CoIrZnGe (F-43m) / r2SCAN meta-GGA / absorption of a small sphere in water (400 to 700 nm): 18 μm²/μm³ / absorption of a small sphere in water (700 to 1350 nm): 5.1 μm²/μm³
ScCd$_7$ (Cmcm) / r2SCAN meta-GGA / plasma frequency: 4.33 eV / rms Fermi velocity: 6.08 ×10⁵ m/s / resistivity times mean free path: 17.5 ×10⁻¹⁶ Ω m² / lowest plasma frequency: 4.25 eV / highest plasma frequency: 4.46 eV / resistivity times mean free path along best axis: 16.8 ×10⁻¹⁶ Ω m²
Rh2Ga (Pnma) / r2SCAN meta-GGA / unscreened plasma energy of free electrons: 3.35 eV / least unscreened plasma energy over polarisations: 2.51 eV / lowest plasmon: 19.89 eV / plasmonic quality −ε1/ε2 at 633 nm: 0.30 / sunlight absorbed by an opaque piece: 34 % / daylight through a 10 nm film: 16 %
Bi$_4$Sb$_2$S$_3$ (P-3m1) / rVV10 / elastic constant C13: 28.45 GPa / elastic constant C33: 51.64 GPa / elastic constant C44: 27.50 GPa / Poisson's ratio (Hill average): 0.266
Sm$_{10}$S$_{19}$ (P4$_2$/n) / r2SCAN meta-GGA / volume: 22 Å³/atom [experiment: volume 21.35 Å³/atom (diffraction)]
LaGdS$_3$ (Pnma) / r2SCAN meta-GGA / formation energy: -2.4 eV/atom
HfV2S4 (Imma) / r2SCAN meta-GGA / magnetic moment: 0.0 μB/atom
Pb$_7$S$_3$Se$_3$Te (R3m) / vdW-DF / calculated smallest direct gap: 0.616 eV
Zr3GeP (Cmcm) / r2SCAN meta-GGA / mean Bader basin volume (Zr): 16.9 Å³ / mean Bader basin volume (Ge): 26.8 Å³ / mean Bader basin volume (P): 23.0 Å³
CaAu$_2$Zn$_{10}$ (Fmmm) / r2SCAN meta-GGA / mean Bader basin volume (Ca): 14.0 Å³ / mean Bader basin volume (Au): 21.3 Å³ / mean Bader basin volume (Zn): 15.5 Å³
BeCd2ZnSe4 (R3m) / DFT (PBEsol) / lowest optical phonon at the zone centre (negative if imaginary): 27.53 cm⁻¹
InSiSe3 (R-3) / r2SCAN+rVV10 / density: 5.05 g/cm³ / energy above competing phases: -53 meV/atom / cohesive energy: 3.73 eV/atom
A15 Cr$_3$Ge / PET-OMAD-S (machine-learned potential) / volume: 12 Å³/atom
CdCu$_2$I$_4$ (I-42m) / HSE06 hybrid DFT / formation energy: -0.6 eV/atom
2H-gallium(III) arsenide, As-on-Ga antisite defect (As$_{Ga}$) / HSE06 hybrid DFT (remark: further charges may be stable) / transition level above valence band (+2/+1): 0.37 eV / transition level below conduction band (+2/+1): 0.98 eV / transition level above valence band (+1/0): 0.73 eV / transition level below conduction band (+1/0): 0.61 eV
AgCu$_2$GaS$_4$ (Pmn2$_1$) / SevenNet-0 (machine-learned potential) / bulk modulus: 69 GPa